Values from experiment

composition & method & cell volume \\
\hline
Li2BaSnS4 (tetragonal, I-42m, Z = 2) & experiment & 375.6 Å³, or 23.47 Å³ per atom \\
Ba2YIrO6 (cubic double perovskite, Fm-3m, 40 atoms per cell, single crystal, 198 K, single-crystal X-ray diffraction) & experiment & 579.8 Å³, or 14.50 Å³ per atom \\
FePd3 (L1_2, Pm-3m, 4 atoms per cell) & experiment & 56.98 Å³, or 14.24 Å³ per atom \\
Mn4Be3(SiO4)3S (helvine, P-43n, Z = 2) & experiment & 570.5 Å³, or 12.40 Å³ per atom \\
MnTl2As2S5 (Cmce, Z = 8, diffraction) & experiment & 1943 Å³, or 24.29 Å³ per atom \\
ThNI (PbFCl type, P4/nmm, 6 atoms per cell) & experiment & 155.9 Å³, or 25.98 Å³ per atom \\
CsMnO4 (Pnma, Z = 4, diffraction) & experiment & 463.7 Å³, or 19.32 Å³ per atom \\
VAlNi2 (Fm-3m, Z = 4, experimental value quoted from da Rocha et al.) & experiment & 195.4 Å³, or 12.21 Å³ per atom \\